Compound  Space group  Method  Isotropic modulus of rigidity [GPa]  Isotropic Young's modulus [GPa]  ν (polycrystalline)  C11 [GPa]  C12 [GPa]  C13 [GPa]  experiment
CoP3  Im-3  PBE  117  278  0.191  316  66.8  66.8  -
LiH  Fm3̄m, no. 225  r²SCAN0  45.9  97.5  0.0615  86.3  12.4  12.4  shear modulus = 35.9 GPa (polycrystal, 298 K, 6Li isotope, ultrasound), Young's modulus = 77.6 GPa (powder, ultrasonic pulse-echo), Poisson's ratio = 0.106 (isotropic average of measured elastic constants), C11 = 67.5 GPa (NaCl type, single crystal, 298 K, 7Li isotope, ultrasonic), C12 = 14.93 GPa (single crystal, 298 K, 7Li isotope, adiabatic)
szomolnokite (FeSO₄·H₂O)  C2/c, no. 15  BLYP  22.6  57.4  0.269  95.8  47.9  22.7  -
AlN  -  vdW-DF2  130  315  0.211  374  108  74.8  shear modulus = 126 GPa (ceramic, hot-pressed), Young's modulus = 300 GPa (ceramic, 95% purity, zero open porosity), Poisson's ratio = 0.24 (ceramic, substrate material), C11 = 410 GPa (wurtzite, 300 K), C12 = 149 GPa (wurtzite, 298 K), C13 = 98.9 GPa (single crystal, ultrasonic pulse-echo)
CeOs4P12  Im-3  PBE  120  293  0.223  340  93.7  93.7  -
rock-salt NaBr  -  MS2  13.8  34.4  0.252  48.1  10.7  10.7  shear modulus = 11.4 GPa, Young's modulus = 29 GPa, Poisson's ratio = 0.26, C11 = 40.12 GPa (NaCl structure, single crystal, 298 K, adiabatic, ultrasonic), C12 = 9.9 GPa
perovskite KMgF3  Pm-3m  r²SCAN+D3  53.5  131  0.229  156  43.1  43.1  shear modulus = 47 GPa (cubic perovskite), Poisson's ratio = 0.234 (perovskite, single crystal, 298 K, Hill average of single-crystal constants, ultrasonic pulse), C11 = 138 GPa, C12 = 44.1 GPa (298 K, ultrasonic pulse superposition)
kagome CsTi₃Bi₅  -  revTPSS  16.6  41.1  0.237  90.0  35.4  11.1  -